Calculated properties

With r2SCAN, we obtain for triclinic MgGe₂O₅ (P-1) a thermal expansion coefficient along the a axis at 300 K of 8.9 ppm/°C, an αb (300 K) of 3.4 ppm/°C and a c-axis CTE at 300 K of 9.4 ppm/°C.
With r2SCAN, we obtain for rhombohedral Ca₄IrO₆ (R-3c) a thermal expansion coefficient along the a axis at 300 K of 11.7 ppm/°C, an αb (300 K) of 11.7 ppm/°C and a c-axis CTE at 300 K of 14.8 ppm/°C.
With r2SCAN, we obtain for zircon-type LuVO₄ a thermal expansion coefficient along the a axis at 300 K of 1.2 ppm/°C, an αb (300 K) of 1.2 ppm/°C and a c-axis CTE at 300 K of 9.0 ppm/°C. In experiments on it, the linear thermal expansion coefficient is 3.6 10⁻⁶/K (in the basal plane, 298 to 1273 K, high-temperature powder XRD) and the linear thermal expansion coefficient is 11.8 10⁻⁶/K (zircon, along c, 298 to 1273 K, high-temperature XRD).
With r2SCAN, we obtain for orthorhombic Ru₇IrO₁₆ (Immm) a thermal expansion coefficient along the a axis at 300 K of 6.5 ppm/°C, an αb (300 K) of 6.6 ppm/°C and a c-axis CTE at 300 K of -0.4 ppm/°C.
With r2SCAN, we obtain for TaW3 (Immm) a thermal expansion coefficient along the a axis at 300 K of 4.6 ppm/°C, an αb (300 K) of 4.8 ppm/°C and a c-axis CTE at 300 K of 4.0 ppm/°C.
With r2SCAN+U, we obtain for monoclinic CaMnSi₂O₆ (C2/c) a thermal expansion coefficient along the a axis at 300 K of 5.5 ppm/°C, an αb (300 K) of 17.4 ppm/°C and a c-axis CTE at 300 K of 4.9 ppm/°C.
Calculations on tetragonal ZrS (P4/nmm) with r2SCAN yield a thermal expansion coefficient along the a axis at 300 K of 17.5 ppm/°C, an αb (300 K) of 17.5 ppm/°C and a c-axis CTE at 300 K of 1.6 ppm/°C.
Calculations on tetragonal Hf₃Te₂ (I4/mmm) with r2SCAN+rVV10 yield a thermal expansion coefficient along the a axis at 300 K of 9.3 ppm/°C, an αb (300 K) of 9.3 ppm/°C and a c-axis CTE at 300 K of 11.7 ppm/°C.